Simulation summary

- In2CuAgSe4(101) (I-4), Se-terminated, with In beneath, from the bulk band edges: DFT-HSE06 surface ionization potential (IP) 5.84 eV
- Ba3NF3 (P21/m), N vacancy defect (Vac_{N}): r2SCAN with HSE06 band edges (remark: further charges may be stable) emission FWHM at 300 K for hole capture in charge state +1 0.45 eV
- MgHgS2 (P3m1), Al on Mg's site: r2SCAN with HSE06 band edges ε(+/0) − Ev 1.71 eV, Ec − ε(+/0) 0.02 eV
- BaW4O12 (Im-3m): r2SCAN+U total spin magnetic moment with spin-orbit coupling 0.00 μB per formula unit
- Pu2PaNa3N6 (C2/m): DFT-r2SCAN hole eff. mass (b direction) 0.58 m₀, valence-band hole effective mass at an angle of 5° to the reciprocal axis c* 24 m₀
- TlRbAsS3 (C2/m): r2SCAN+rVV10 barycentre of the filled part of the As 4s band referenced to the valence band edge Ev -12.34 eV, per-atom electron population of the occupied As(4p) states 2.8, per-atom electron population of the occupied S(3p) states 4.7, barycentre of the filled part of the S 3p band referenced to the valence band edge Ev -1.82 eV
- AuSr2As (Fm-3m): r2SCAN+rVV10 ΔE_hull 37 meV per atom, cohesion energy 3.79 eV/atom, theoretical density 6.87 g/cm3, energy of formation including the spin-orbit interaction -1.083 eV/atom
- Cd4TeSe2S (I-42m): r2SCAN+rVV10 and r2SCAN (remark: signs depend on the cell's orientation) d14 coefficient 9.7 pC/N, d36 coefficient 8.9 pC/N
- Cr2PbRb2O8 (R-3m): DFT-r2SCAN ab-plane effective electron mass 1.3 m₀
- AcPm2Rb3Te6 (C2/m): r2SCAN+rVV10 mh* along a 0.48 m₀, hole eff. mass (b direction) 0.48 m₀, hole effective mass perpendicular to the ab plane 2.4 m₀
- Bi3Mg6As (R-3): DFT-r2SCAN enthalpy of formation -0.40 eV/atom
- Cd4TeSe3 (P-43m): r2SCAN with spin–orbit coupling (remark: The undoped crystal's own electrons and holes change the coefficient by 10 μV/K or more up to 10¹⁸ per cm³ at 900 K, and the second set's often at heavier doping and lower temperature too. Those values hang on the gap, and on giving electrons and holes the same relaxation time. r2SCAN usually makes a gap too narrow. HSE06 gives these bands a gap of 1.21 eV) S (undoped, τ ∝ 1/DOS, 600 K) -670 uV/K, S (undoped, τ ∝ 1/DOS, 900 K) -440 uV/K
- Ca2In8Ga (P4/mmm): DFT-r2SCAN reflectance at a wavelength of 450 nm 78 %, reflectance at a wavelength of 550 nm 76 %, reflectance at a wavelength of 633 nm 79 %, reflectance at a wavelength of 650 nm 79 %
- Zn2Co4La3 (C2/m): DFT-r2SCAN V/N 19.9 Å3/atom
- 1T-PtSe2: r2SCAN+rVV10 selenium electric field gradient (Vzz) -7.28 ×10²¹ V/m², asymmetry parameter of the electric field gradient at Se 0.00
- CsH3Se2O8 (P21/c): DFT-r2SCAN per-atom electron population of the occupied O(2p) states 4.9, barycentre of the filled part of the O 2p band referenced to the valence band edge Ev -2.11 eV
- GaMo6Si11 (P21/m): DFT-r2SCAN V/N 14.2 Å3/atom
- CdSiAsP (I212121): DFT-r2SCAN electron effective mass along b 0.29 m₀, electron effective mass me* along the a direction 0.30 m₀, effective mass of electrons along the crystallographic c axis 0.51 m₀
- Ra2DyCu2CoO7 (Pmmm): r2SCAN+U non-4f contribution to the total magnetic moment 0.00 μB per formula unit
- Zn2IrTi5 (I4/mmm): DFT-r2SCAN enthalpy of formation -0.40 eV/atom
- CuInS2 (103) [I-42d]/CuGaS2 (103) [I-42d] junction: r2SCAN+rVV10 with dielectric-dependent hybrid r2SCAN band edges (remark: not checked against measurements) valence band lineup (CuInS2 measured from CuGaS2) 0.14 eV, conduction band lineup (CuInS2 measured from CuGaS2) -0.99 eV
- KICl2 (P21/c): r2SCAN+rVV10 shifted to the HSE06 gap principal refractive index at 589 nm (39° from a) 1.91, refractive index along the b axis at 589 nm 1.99, refractive index at 589 nm at 22° to the c axis 2.06
- film of PbZrO3 (001) [Pbam] on RuP2 (101) [Pnnm]: r2SCAN+rVV10 W_sep 1.70 J m-2, shortest nearest-neighbour distance across the interface 1.69 Å, interface dipole (ID) -1.60 eV
- CdTlAsTe3 (P21/m): r2SCAN+rVV10 per-atom electron population of the occupied Te(5p) states 4.4, barycentre of the filled part of the Te 5p band referenced to the valence band edge Ev -2.09 eV
- L12-ordered AgCu3: DFT-r2SCAN pressure coefficient dω/dp of the highest optical phonon 3.8 cm-1/GPa, Grüneisen parameter of the highest-frequency mode 2.44, minimum phonon Gruneisen parameter with a low-frequency cutoff of 50 cm-1 2.06, modulus of volume elasticity 143 GPa
- wurtzite CdS (P63mc): r2SCAN+rVV10 and r2SCAN elastic constant C11 85.4 GPa, elastic constant C12 55.4 GPa, elastic constant C13 48.1 GPa, elastic constant C33 93.6 GPa, elastic constant C44 13.8 GPa [lab value: C11 = 90.7 GPa, C12 = 58.1 GPa (wurtzite, 300 K), C13 = 47.3 GPa, C33 = 91.8 GPa (wurtzite), C44 = 14.7 GPa (hexagonal, single crystal, 293 K, ultrasonic)]
- Ag5BiCl12 (P-1): r2SCAN+rVV10 total magnetic moment per atom 0.00 μB/atom
- Tl2AuMg3La3 (P-62m): DFT-r2SCAN unscreened Drude plasma frequency ħω_p 2.44 eV, minimum Drude plasma frequency over polarization directions 1.81 eV, lowest plasmon frequency 11.10 eV, −ε1/ε2 at 633 nm 0.25, solar absorptance of an opaque sample 43 %, visible light transmittance of a 10 nm film 26 %
- amorphous Si2N2O, H on O's site, mean over sites: DFT-HSE06 (remark: this method missed its lab check in oxides; a learned potential made the glass; only 3 of 6 sites gave a value) ε_vert(-1→0) − E_VBM 0.67 eV, vertical (Franck–Condon) -1 → 0 transition level below the CBM 4.03 eV
- Mg4Pt2AlGe (P-6m2): DFT-r2SCAN (remark: metallic, and in good metals electrons carry most of the heat) ratio of bulk to shear moduli (K/G) 1.61, speed of longitudinal sound waves 5.12 km/s, vt 2.99 km/s, average speed of sound 3.31 km/s, TD 379 K, κ_min 0.91 W/(m K)
- Cu2ZnSnO4 (P-1), P-1 order: DFT-PBEsol relative energy E_rel (reference: C2/m ordering) -1.209 meV per atom
- Mn3P2 (Pnma): DFT-r2SCAN ħω_p 1.57 eV, vF,rms 1.91 ×10⁵ m/s, figure of merit ρ0λ 41.3 ×10⁻¹⁶ Ω m², minimum plasma energy ħω_p 1.23 eV, highest plasma frequency ωp in any direction 1.81 eV, ρ × λ (best axis) 35.0 ×10⁻¹⁶ Ω m²